Computed values

| Compound | Space group | Case | observed | Method | Result |
|---|---|---|---|---|---|
| ZnSiN₂ | P3m1 | (10-10)-plane biaxial strain: +1% | - | PBEsol on HSE06 bands + spin-orbit coupling | electron mobility (directional average, 300 K) 455.8 cm² V⁻¹ s⁻¹; electron mobility μn (avg. in strained plane, T = 300 K) 449.7 cm² V⁻¹ s⁻¹; electron mobility μe normal to the strain plane at room temperature 468.0 cm² V⁻¹ s⁻¹; μp at room temperature (isotropic average) 37.07 cm² V⁻¹ s⁻¹; hole mobility at room temperature averaged over directions in the strained plane 19.51 cm² V⁻¹ s⁻¹; hole mobility perpendicular to the strained plane at room temperature 72.20 cm² V⁻¹ s⁻¹ |
| Li₂MgAu | F-43m | - | - | r²SCAN | r2SCAN resistivity of a square wire of width 8 nm at room temperature 24.1 μΩ-cm |
| BaCO₃ | R3m | - | - | DD-r2SCANH with spin-orbit coupling | offset of the lowest direct gap above the band gap computed with DD-r²SCANH 0.18 eV |
| K₂TeS₂ | Imm2 | - | - | r2SCAN, for one domain at 0 K | magnitude of the longitudinal piezoelectric coefficient d33 along c 78.9 pC/N |
| RbAgTe | P6₃/mmc | - | - | DD-RSH-CAM with spin-orbit coupling | calculated excess of the smallest direct bandgap over the fundamental bandgap at the DD-RSH-CAM level 0.00 eV |
| YbCrO₃ | Pnma | - | ordered moment = 2.8 μB (orthorhombic perovskite, for Cr, neutron diffraction) | r2SCAN+U | largest atomic magnetic moment 2.33 μB; magnetization 0.00 T |
| rock-salt MgS | Fm-3m | +2% biaxial strain in the (001) plane | - | PBE | average electron effective mass 0.35 m0 |
| ZrV₂O₇ | Pa-3 | - | - | r²SCAN | high-frequency relative permittivity 3.86; lowest optical phonon frequency 49 cm⁻¹; highest phonon frequency at Γ with the non-analytical term correction 1046 cm⁻¹; maximum principal refractive index n_max 1.96; maximum principal value of the zirconium Born effective charge tensor 7.82 e |
| AlB2-type ZrB₂ | P6/mmm | - | resistivity = 10 μΩ cm (AlB2-type hexagonal, ceramic, 300 K, four-probe ac resistivity) | r²SCAN | electron-phonon resistivity at 300 K 5 μΩ-cm |
| K₄Ge₃Te₆ | C2 | - | - | r²SCAN | ρ_calc 4.08 g/cm3; ΔE vs. competing phases 20 meV atom⁻¹; crystal binding energy relative to isolated atoms 2.90 eV/atom |
| NaGeTaO₅ | C2/c | - | - | a calculation of effective masses (r2SCAN on HSE06's structure, without spin-orbit coupling) | average hole effective mass 5.35 m0; electron DOS mass 0.81 m0; lightest principal electron mass 0.59 m0; largest principal value of the conduction-band effective mass tensor 1.19 m0; energy of the next band above the CBM at the same k-point, relative to the CBM 0.55 eV; hole density-of-states effective mass 9.79 m0 |
| zinc-blende BeSe | - | - | a = 5.139 Å (sphalerite, 298 K), density = 4.315 g/cm³ (sphalerite) | PBEsol | a 5.123 angstrom; ρ_calc 4.345 g/cm3; nearest-neighbor distance averaged over all atoms 2.219 angstrom; shortest Se–neighbor distance in the first coordination shell 2.219 angstrom; longest center-to-vertex distance in the Se coordination polyhedron 2.219 angstrom |